| Crystal | Symmetry | System | Functional | Remark | Result | experiment |
|---|---|---|---|---|---|---|
| aragonite-type PbCO₃ | - | Liᵢ center, at the allowed chemical potentials that minimize its formation energy | r2SCAN with HSE06 band edges | further charges may be stable | defect formation energy of the +1 charge state for E_F at the valence band edge -2.02 eV; defect formation energy of the 0 charge state for E_F at the valence band edge 1.83 eV | - |
| MgCu4Sn-type YMgNi₄ | - | - | r2SCAN | - | modulus of elasticity in shear 62.9 GPa; Young modulus 163 GPa; ν 0.30; crystallographic density D_x 6.90 g cm⁻³; inverse volume compressibility 134 GPa; elastic anisotropy index Aᵁ 0.13 | - |
| Cs₄Zr₆BBr₁₇ | P-42₁m, #113 | - | HSE06 | - | calculated VBM–CBM gap 1.63 eV | - |
| intermetallic Ca₃In₄Sn | Cmcm, #63 | - | r2SCAN | - | elastic constant C11 64.1 GPa; elastic constant C12 33.7 GPa; elastic constant C13 28.8 GPa; elastic constant C22 76.3 GPa; elastic constant C23 22.2 GPa; elastic constant C33 71.6 GPa | - |
| Ni2In-type SrF₂ | P6₃/mmc, #194 | - | r2SCAN+rVV10 | - | volume per atom 13.7 Å³ per atom | SrF2 (Fm-3m): volume = 15.54 Å³/atom (diffraction) |
| intermetallic V₃Fe | Pm-3n, #223 | - | r2SCAN | - | highest lattice vibrational frequency 351 1/cm; centroid of the phonon DOS 227 1/cm; Debye temperature from the first moment of the phonon density of states 435 K; width of the widest forbidden frequency range between phonon bands 0 1/cm; vibrational zero-point energy 42.2 meV/atom; isochoric specific heat capacity (298 K) 0.431 J/g·K | - |
| intermetallic Li₄Y₅Tl₄ | I4/m, #87 | - | r2SCAN | - | ρλ product along the least favorable axis 169 ×10⁻¹⁶ Ω m²; transport spin polarization 10 % | - |
| SrSnSe₂ (strontium tin selenide) | Cm, #8 | - | r2SCAN+rVV10 | has imaginary modes | phonon ω_min (imaginary modes negative) -65 1/cm; highest lattice vibrational frequency 188 1/cm; highest zone-center longitudinal optical phonon frequency 188 1/cm | - |
| Y₂SiS₅ | P2₁/c, #14 | - | r2SCAN | - | distance between the nearest silicon and sulfur atoms 2.10 Å; distance between the nearest yttrium and sulfur atoms 2.71 Å | - |
| Mg₃MnBr₈ (magnesium manganese bromide) | R-3m, #166 | - | r2SCAN+U+rVV10 | - | band gap pressure coefficient -78.3 meV/GPa; calculated V(dE_g/dV) 1.49 eV; calculated V(∂E_g^dir/∂V) 1.50 eV; volume dependence of the magnetic moment, ∂ln m/∂ln V 0.01; inverse volume compressibility 19.0 GPa | - |
| thenardite-type Ag₂SO₄ | - | F_O center | DD-RSH-CAM | - | charge-state transition level (+1/−1) referenced to the VBM 3.68 eV; charge-state transition level (+1/−1) under the CBM 1.36 eV | - |
| SrBi₂SnO₆ (strontium bismuth tin oxide) | R3, #146 | - | r2SCAN | elastically unstable | crystallographic density D_x 7.65 g cm⁻³ | - |
| ScHfC₂ (scandium hafnium carbide) | P6₃/mmc, #194 | - | PBEsol | - | intrinsic resistivity at 300 K 22.0 uOhm cm | - |
| ordered Sc₃Zr₀.₅Ti₀.₅ | Pmm2, #25 | - | MACE-MPA-0 (machine-learned potential) | - | formation energy from the elements 0.03 eV per atom | - |
| Pd₇InSi₂ (palladium indium silicide) | I4/mmm, #139 | - | r2SCAN | - | modulus of elasticity in shear 54.6 GPa; Young modulus 148 GPa; ν 0.35; crystallographic density D_x 9.79 g cm⁻³; inverse volume compressibility 169 GPa; elastic anisotropy index Aᵁ 0.75 | - |
| MgO | Fm-3m | B on Mg's site next to F on O's site | HSE06 | B_Mg–F_O can rearrange into a lower defect | net magnetic moment of the defect with charge +2 0 Bohr magnetons; net magnetic moment of the defect with charge +1 1 Bohr magnetons; net magnetic moment of the defect with charge 0 0 Bohr magnetons; net magnetic moment of the defect with charge -1 1 Bohr magnetons | - |